DFT results

InBN$_2$ (P-4m2)
functional: PET-OMAD-S (machine-learned potential)
bulk modulus K: 214 GPa

α-Zr$_2$N$_2$S
functional: r2SCAN+rVV10
shear modulus: 87 GPa
E-modulus: 223 GPa

SrLuReH$_6$ (strontium lutetium rhenium hydride) (F-43m)
functional: DFT-r2SCAN
ion-clamped dielectric constant (r²SCAN): 5.74

LiZrP (Pnma)
functional: DFT-r2SCAN
ρ$_{calc}$: 4.59 g/cc
crystal binding energy relative to isolated atoms: 4.62 eV atom⁻¹
Fermi-level density of states: 0.329 per eV per atom

Hf3Cl10 (P-1)
functional: r2SCAN+rVV10
static dielectric constant: 6.6

Sr$_2$MnRuO$_6$ (strontium manganese ruthenium oxide) (I4/m)
functional: r2SCAN+rVV10
remark: the magnetic order is undecided
net spin moment: 0.00 μB/atom

body-centered cubic vanadium, uniaxial strain ε = +0.5% along [001]
functional: DFT-r2SCAN
bulk resistivity × MFP, basal plane: 3.515 10⁻¹⁶ Ω m²
(ρλ)_c: 3.553 10⁻¹⁶ Ω m²
strain-induced change in total energy: 0.143 meV/atom
σ (uniaxial, tension positive): 0.759 GPa

antiperovskite Ni$_3$CdN, biaxially strained by +1% in the (001) plane
functional: SevenNet-l3i5 (machine-learned potential)
mean atomic volume: 11.5 Å³/atom
observed: unstrained Ni3CdN (Pm-3m): volume = 11.40 Å³/atom (diffraction)

HfZrMo$_2$N$_4$ (hafnium zirconium molybdenum nitride) (P4/mmm)
functional: MACE-MPA-0 (machine-learned potential)
isotropic shear modulus μ (Hill approximation): 89.12 GPa
Hill Young's modulus E$_H$: 241.7 GPa
second-order elastic constant C$_{11}$: 411.9 GPa
second-order elastic constant C$_{12}$: 288.0 GPa
second-order elastic constant C$_{13}$: 151.8 GPa
second-order elastic constant C$_{33}$: 508.5 GPa

SrAu$_2$ intermetallic (Imma)
functional: r2SCAN+rVV10
photon-energy span of the hyperbolic band: 0.00 eV
chroma √(a*² + b*²): 7
CIELAB L*: 76
a* (+ red, − green): -7
CIE 1976 colour parameter b*: 1
lowest principal plasma energy: 3.98 eV

Tl$_4$Ca$_3$O$_9$ (thallium calcium oxide) (C2/m)
functional: DFT-HSE06
calculated minimum direct energy gap: 2.24 eV
ρ$_{calc}$: 8.11 g/cc
E$_{compound}$ − E$_{competing}$ phases: 11 meV/atom

ordered Mg$_{0.5}$Zn$_{0.5}$O (R-3m), uniaxial strain ε = +1% along [11-20]
functional: DFT-PBEsol
static dielectric constant: 16.8

CdSb$_2$ (cadmium antimonide) (Pna2$_1$)
functional: DFT-r2SCAN
mean atomic volume: 36.0 Å³/atom

half-Heusler lithium zinc antimonide
functional: DFT-HSE06
calculated E$_{gap}$: 1.38 eV

CaDy$_2$ThS$_6$ (calcium dysprosium thorium sulfide) (P2$_1$/m)
functional: DFT-r2SCAN
ρ$_{calc}$: 5.80 g/cc
E$_{compound}$ − E$_{competing}$ phases: 42 meV/atom

UPb$_3$ intermetallic (Pm-3m), (111)-oriented surface
functional: RPBE
RPBE E$_{ad}$(CO): -0.91 eV

TiWC (titanium tungsten carbide) (P3m1)
functional: WC
N(E) within ~0.2 eV of E$_F$: 0.343 states/eV per atom
⟨v$_F$⟩: 2.193 10⁵ m/s

AgCo8S8 (Fm-3m)
functional: DFT-PBEsol
mean atomic volume: 14.5 Å³/atom

wurtzite manganese telluride
functional: DFT-r2SCAN
calculated minimum direct energy gap: 2.11 eV
observed: MnTe (P63mc): smallest direct gap = 2.7 eV (film, UV-Vis absorption)

BaCrF$_4$ (barium chromium fluoride) (C2/m)
functional: r2SCAN+U
calculated E$_{gap}$: 3.22 eV

Yb2Mg(BO3)2 (R-3m)
functional: r2SCAN+rVV10
ρ$_{calc}$: 6.99 g/cc
E$_{compound}$ − E$_{competing}$ phases: 88 meV/atom
crystal binding energy relative to isolated atoms: 6.26 eV atom⁻¹

NbRh$_2$Al intermetallic (P4/mmm)
functional: DFT (LDA)
remark: without LO-TO splitting
top zone-centre optical mode: 343 cm⁻¹

LiScZnP2 (P3m1)
functional: r2SCAN, of the electrons alone, at long wavelengths
index of refraction: 3.650
optical anisotropy Δn: 0.025

Ba$_8$Mn$_{13}$Pd$_3$O$_{40}$ (barium manganese palladium oxide) (P-1)
functional: r2SCAN+U
remark: the magnetic order is undecided
magnetization: 0.04 T
E(lowest non-FM order) − E(FM): -28 meV per magnetic atom

RaHfF6 (R-3)
functional: GW (G0W0@r2SCAN)
calculated E$_{gap}$: 11.74 eV

minrecordite (CaZn(CO$_3$)$_2$)
functional: DFT-PBE
ρ$_{calc}$: 3.36 g/cc
E$_{compound}$ − E$_{competing}$ phases: 1 meV/atom
crystal binding energy relative to isolated atoms: 5.59 eV atom⁻¹
observed: density = 3.45 g/cm³ (minrecordite, given as specific gravity)

Y4Zr3O12 (P-1)
functional: a hybrid's calculation of manganese's light (HSE06 ΔSCF on r2SCAN+U's structure, scaled to measurement)
Mn⁴⁺ ²E emission energy: 1.89 eV

CeNi$_5$ intermetallic (P6/mmm)
functional: DFT-PBE
ρ$_{calc}$: 8.70 g/cc
E$_{compound}$ − E$_{competing}$ phases: -41 meV/atom
crystal binding energy relative to isolated atoms: 5.04 eV atom⁻¹
Fermi-level density of states: 0.96 per eV per atom
observed: density = 8.75 g/cm³ (CaCu5 type, X-ray density from lattice constants)

Fe(OH)Cl$_2$·H$_2$O (P1)
functional: r2SCAN+rVV10
net spin moment: 0.00 μB/atom

ordered Ga$_{0.5}$Al$_{0.5}$N (R3m), biaxially strained by -1.6% in the (0001) plane
functional: DFT-PBEsol
mean atomic volume: 10.7 Å³/atom

Si4ON4 (Pmm2)
functional: DFT-r2SCAN
shear modulus: 91 GPa
E-modulus: 236 GPa

Sr$_2$Fe$_3$O$_4$Cl$_2$ (I4/mmm)
functional: DFT-r2SCAN
ρ$_{calc}$: 4.27 g/cc
crystal binding energy relative to isolated atoms: 4.83 eV atom⁻¹
Fermi-level density of states: 0.22 per eV per atom